DFT results

With r2SCAN with HSE06 band edges, we obtain for O-site F (F_O) in Ca1 O5 Si2 (P1̄, no. 2) (Wyckoff 2i, x = 0.07, y = 0.2, z = 0.39, growth conditions giving the defect its lowest formation energy) a formation energy with Fermi level at valence band top (charge +1) of -3.06 eV and a formation energy with Fermi level at valence band top (charge -1) of 7.44 eV.
Calculations on Co1 Cu2 O6 Se1 (P1̄, no. 2) with HSE06 yield a sizes of the largest moments within atomic spheres (Co) of 2.57 μB and a sizes of the largest moments within atomic spheres (Cu) of 0.74 μB.
Calculations on Br6 Cu1 Hg1 Tl2 (C2/m, no. 12) with r2SCAN+rVV10 yield an electron effective mass of 6.90 m_e.
Calculations on Al1 Ge2 Ta5 (I4/mcm, no. 140) with r²SCAN yield a resistivity times mean free path along worst axis of 42.2 ×10⁻¹⁶ Ω m².
With r2SCAN+rVV10, we obtain for C₉H₃Cl₄NO₂ (P2₁2₁2₁, no. 19) an electrons per atom (filled shells, C 2p) of 2.4, a band centre from the valence band top (filled shells, C 2p) of -5.12 eV, an electrons per atom (filled shells, H 1s) of 0.7, a band centre from the valence band top (filled shells, H 1s) of -5.26 eV, an electrons per atom (filled shells, O 2p) of 4.5 and a band centre from the valence band top (filled shells, O 2p) of -3.43 eV.
With HSE06, we obtain for H3 Sb1 Y2 (C2/m, no. 12) a calculated band gap of 0.56 eV.
Calculations on Ca1 La2 Mg1 (P4/mmm, no. 123) with r²SCAN yield a formation energy of -0.02 eV/atom.
Calculations on Be1 Pt2 (P3̄m1, no. 164) with r2SCAN+rVV10 yield a formation energy of -0.50 eV/atom.
With r2SCAN+rVV10, we obtain for C2H8I2N4S2 (C2/c) an electron effective mass of 4.70 m_e.
Calculations on N5 Ta4 Ti1 (P6̄m2, no. 187) with HSE06 yield a formation energy of -1.33 eV/atom.
Calculations on R-niobia (C2/m, no. 12) (ISPIN = 1) with r²SCAN yield a calculated least direct gap of 3.35 eV. Experiment gives Nb2O5 (orthorhombic T-phase, Pbam) a band gap of 3.42 eV (powder, UV-vis spectroscopy).
Calculations on Hf1 Mo1 Nb2 (Immm, no. 71) with PET-MAD-S 1.6 (machine-learned potential) yield a volume of 18.5 Å³/atom.
With r2SCAN+rVV10, we obtain for HgC₂NH₂I₂ (P1̄, no. 2) an electron mass (at 6° from [11−1]) of 0.64 m_e, an electron mass (at 19° from b) of 3.4 m_e and an electron mass (at 19° from [111]) of 15 m_e.
Calculations on S2 Se1 Sn2 Te1 (P3m1, no. 156) with vdW-DF-cx yield a formation energy of -0.38 eV/atom.
With r2SCAN+rVV10, we obtain for Br4 Cl2 K2 Pd1 (C2/m, no. 12) a mean Bader basin volume (K) of 21.3 Å³, a mean Bader basin volume (Pd) of 13.5 Å³, a mean Bader basin volume (Br) of 33.9 Å³ and a mean Bader basin volume (Cl) of 28.9 Å³.
With r²SCAN, we obtain for a (101̄4) slab of Er2 In1 Te1 (R3̄m, no. 166) a surface energy of 0.68 J/m2.